DFT (r2SCAN) run on Mg3 Pt4 Sn1 [I4/mmm] finished: ΔE_f = -0.79 eV atom⁻¹
DFT (r2SCAN) run on La2 Pt1 Rh3 Sn4 [P-4m2] finished: real part of the dielectric constant at a wavelength of 633 nm = -0.15, absorptive part ε_2 of the complex permittivity for 633 nm light = 12
r2SCAN+U run on Fe2 O24 P6 Ti3 W1 [P1] finished: mean Bader charge on iron atoms = 1.57 e, mean Bader charge on titanium atoms = 2.38 e, mean Bader charge on tungsten atoms = 2.21 e, mean Bader charge on phosphorus atoms = 3.90 e, mean Bader charge on oxygen atoms = -1.50 e
hybrid DFT (HSE06) run on As2 Ca1 O6 [P-31m], N substitutional on O (N_O) finished: (+/0) thermodynamic transition level above the valence band edge = 1.13 eV, donor ionization energy (+/0) = 4.58 eV, acceptor ionization energy (0/-) = 3.12 eV, (0/-) thermodynamic transition level below the conduction band edge = 2.59 eV
r2SCAN+rVV10 with HSE06 band edges run on cubic NbRuSb(100)/orthorhombic SiSe₂(010) interface finished: valence-band edge of the film above that of the substrate = 1.06 eV, conduction-band edge of the film above that of the substrate = -0.606 eV
DFT (r2SCAN) run on Y2MnN3 [Immm] finished: V_zz at the Y nucleus = -1.47 ×10²¹ V/m², η of the EFG at Y = 0.14, V_zz at the Mn nucleus = 14.8 ×10²¹ V/m², η of the EFG at Mn = 0.39, unsigned quadrupole coupling constant (QCC) of Mn = 118 MHz, highest Mn NQR frequency = 34.4 MHz
DFT (r2SCAN) run on (112) B2 La3 N3 Ni2 surface [I4/mmm], no spin finished: surface energy σ = 0.98 J m⁻²
DFT (r2SCAN) run on Ca1 O4 Sc2 [Pnma] finished: average volume per atom = 11.7 Å³/atom [measured: volume 11.80 Å³/atom (diffraction)]
r2SCAN with HSE06 band edges run on PdB2O4 [I-42d], interstitial H, in the growth that favours it most finished: formation energy at the VBM for charge state +1 = -0.06 eV, formation energy at the VBM for charge state 0 = 1.94 eV
DFT (r2SCAN) run on Ag1 Mg2 Zn3 [R-3m] finished: bulk modulus B_0 = 80 GPa
r2SCAN+rVV10 run on Co3In2O8 [C2/m], (110) surface, 14.8 Å film (remark: doubtful: it includes the strain energy of another functional's geometry) finished: surface energy σ = 1.64 J m⁻²
r2SCAN+rVV10 with HSE06 band edges run on NaBr·2H₂O [P2₁/c], O antisite on the Br site (O_Br), in the growth that favours it most (remark: further charges may be stable) finished: formation energy ΔE_f with the Fermi level at the center of the bandgap = 1.57 eV
hybrid DFT (HSE06) run on kusachiite (Bi₂CuO₄), Cu 2p3/2 photoelectron line finished: E_B referred to the valence-band maximum (VBM) = 929.60 eV
r2SCAN+rVV10 run on As1 Ca1 I1 Mg1 [R-3m] finished: V_zz at the I nucleus = 2.24 ×10²¹ V/m², η of the EFG at I = 0.00, unsigned quadrupole coupling constant (QCC) of I = 37.2 MHz, highest I NQR frequency = 11.2 MHz
PET-OMat-S (machine-learned potential) run on Fe1 Ni4 Pd3 [Immm] finished: minimum optical phonon frequency ω_min at the Γ point (imaginary modes negative) = 108.6 cm^-1
r2SCAN with spin–orbit coupling run on Co2 H9 K3 [P6₃/mmc] finished: spin splitting ΔE_VB = 0.00 meV, spin-splitting coefficient α_VB = 0.00 eV Å, CB spin splitting = 0.00 meV, coefficient α of the linear-in-k spin splitting in the conduction band = 0.00 eV Å
r2SCAN+U run on In1 Mo1 O3 [P-1] finished: shear modulus μ = 49 GPa, Young modulus = 130 GPa
DD-PBE0 run on K1 S1 Tl1 [Pnma] finished: computed smallest valence-to-conduction band gap at the same k-point = 2.236 eV
r2SCAN+rVV10 run on C2 O7 S1 [P2₁] finished: total magnetic moment per atom = 0.00 μB per atom
DFT (r2SCAN) run on ordered CuIn₀.₅Al₀.₅S₂ [I-42m] finished: Fröhlich coupling constant α for electrons = 0.359, polaronic binding energy of a conduction electron = 13 meV, effective mass of the electron polaron = 0.22 m_0, Frohlich coupling strength for holes = 0.752, polaron binding energy for holes = 28 meV, polaron mass for holes = 1.0 m_0
DFT (r2SCAN) run on Fe1 Ge1 Mn1 Ti1 [F-43m] finished: magnetic moment at the Ti site = -0.95 Bohr magnetons, magnetic moment at the Mn site = 3.39 Bohr magnetons, magnetic moment at the Fe site = 2.57 Bohr magnetons
r2SCAN+D3(BJ) run on Hf5Se6Te4 [Cm], sheet, 1 layer finished: conduction band minimum below the vacuum level = 4.83 eV
DFT (PBEsol) run on Ge3TiO8 [P2/m] finished: bulk modulus B_0 = 228 GPa
DFT (r2SCAN) run on CoN [F-43m], (111) surface finished: surface energy σ = 1.40 J m⁻²
DFT (r2SCAN) run on Sc1 Si2 Y1 [Amm2] finished: shear modulus μ = 70.4 GPa, Young modulus = 171 GPa, negative ratio of transverse to axial strain = 0.21, mass per unit volume = 3.95 g cm⁻³, K = 98.5 GPa, universal elastic anisotropy index = 0.44
HSE06 with spin–orbit coupling run on Bi1 K1 S2 [R-3m], electrons in the conduction band finished: Seebeck coefficient at 600 K and a carrier concentration of 1e+18 cm⁻³ = -492 μV K⁻¹, Seebeck coefficient at 600 K and a carrier concentration of 1e+19 cm⁻³ = -297 μV K⁻¹, Seebeck coefficient at 600 K and a carrier concentration of 1e+20 cm⁻³ = -129 μV K⁻¹
DFT (r2SCAN) run on Hf4Ag3Au [P4mm] finished: 5d-projected local density of states at the Fermi level per eV per hafnium atom = 0.59, 4d-projected local density of states at the Fermi level per eV per silver atom = 0.027, 5d-projected local density of states at the Fermi level per eV per gold atom = 0.041
r2SCAN+U run on Ho2CuB8O16 [Pbam] finished: occupation n_5d per Ho atom = 1.1, occupied Ho 5d band center relative to the valence band maximum = -3.68 eV, occupation n_3d per Cu atom = 9.2, occupied Cu 3d band center relative to the valence band maximum = -2.89 eV, occupation n_2p per B atom = 1.1, occupied B 2p band center relative to the valence band maximum = -5.63 eV
DFT (r2SCAN) run on Au1 Hf1 In1 Pd1 [F-43m] finished: 5d-projected local density of states at the Fermi level per eV per hafnium atom = 0.78, 4d-projected local density of states at the Fermi level per eV per palladium atom = 0.20, 5d-projected local density of states at the Fermi level per eV per gold atom = 0.11, 5s-projected local density of states at the Fermi level per eV per indium atom = 0.024, 5p-projected local density of states at the Fermi level per eV per indium atom = 0.29
r2SCAN+rVV10 run on Ag2TeS [Cmc21] finished: bulk modulus B_0 = 50 GPa
r2SCAN with HSE06 band edges run on tetragonal LaOF, O vacancy (V_O) (remark: further charges may be stable) finished: ZPL energy for hole capture by the +1 charge state = 3.56 eV, ⟨ħω⟩ (h⁺ capture, initial q = +1) = 40 meV, emission peak energy for radiative hole capture in charge state +1 = 2.29 eV
DFT (r2SCAN) run on Ge1 Pd1 V6 [Pm-3] finished: unsigned quadrupole coupling constant (QCC) of Pd = 25.7 MHz, highest Pd NQR frequency = 7.70 MHz, V_zz at the Ge nucleus = 0.75 ×10²¹ V/m², η of the EFG at Ge = 0.00, unsigned quadrupole coupling constant (QCC) of Ge = 3.56 MHz, highest Ge NQR frequency = 0.594 MHz